We ran HSE06 on Cs12PaO7 [R-3] and found that its theoretical bandgap is 0.00 eV. We ran r²SCAN+rVV10 on LaCBr [C2/m] and found that its theoretical bandgap is 0.00 eV. In the lab, LaCBr (C2/m) shows a band gap of 0 eV (Gd2C2I2 type, a metal, no gap). We ran GW (G0W0@HSE06) on delafossite AgAlO2 [R-3m] (-0.75% biaxial strain in the (10-10) plane) and found that its theoretical bandgap is 3.35 eV. Experiment gives unstrained AgAlO2 (3-layer polytype, R-3m) a band gap of 3.2 eV (powder, diffuse reflectance). When hexagonal perovskite Ba5Ta4O15 (at the r2SCAN geometry) is calculated with an optimally tuned hybrid with spin-orbit coupling, the theoretical bandgap is 5.11 eV. Measurements on Ba5Ta4O15 (P-3m1) find a band gap of 4.06 eV (undoped). When ordered InAs0.4Sb0.6 [R3m] is calculated with PBEsol, the theoretical bandgap is 0.00 eV. In the lab, InAs0.4Sb0.6 (alloy, F-43m) shows an optical gap of 0.1 eV (298 K, approximate composition of gap minimum; may be raised by Moss-Burstein shift, optical absorption). We ran HSE06 on Ag3SnF7 [Cm] (under an applied pressure of 8 GPa) and found that its theoretical bandgap is 2.40 eV. When Sc2Ni2Si [Immm] is calculated with optB88-vdW, the theoretical bandgap is 0.00 eV. When PbCdBr2I2 [C2/m] is calculated with HISS, the theoretical bandgap is 3.77 eV. We ran HSE06 on BaSr2SnCl8 [Pmmm] and found that its theoretical bandgap is 4.65 eV. We ran HSEsol on YMnSi [P4/nmm] (at the lattice parameters of LaMnSi) and found that its theoretical bandgap is 0.00 eV. We ran r²SCAN+rVV10 on Er2MgSe4 [Fd-3m] (remark: 4f levels left out) and found that its theoretical bandgap is 1.80 eV. When TiW2 [Fmmm] is calculated with r2SCAN, the theoretical bandgap is 0.00 eV. We ran HSE06 on Pt7I2Br12 [Cmce] and found that its theoretical bandgap is 0.62 eV. When Lu2NBr3 [C2/m] is calculated with r²SCAN+rVV10, the theoretical bandgap is 2.11 eV. When ordered MnIn0.5Al0.5 [P4/mmm] is calculated with HSE06, the theoretical bandgap is 0.00 eV. When Tb(SeO3)F [P21/m] is calculated with HSE06 (remark: 4f levels left out), the theoretical bandgap is 5.49 eV.